Experiment gives MgMoO4 (C2/m) a band gap of 4.97 eV (single crystal, optical absorption edge).
Q: What does evGW0 from r2SCAN give for beta-magnesium molybdate in No. 12?
A: The least direct gap by evGW0 is 6.95 eV.

Measurements on LiMgBi (F-43m) find a band gap of 0.4 eV (antifluorite type).
Task: estimate the evGW0 from r2SCAN result for half-Heusler LiMgBi in No. 216.
Answer: least direct gap by evGW0 1.53 eV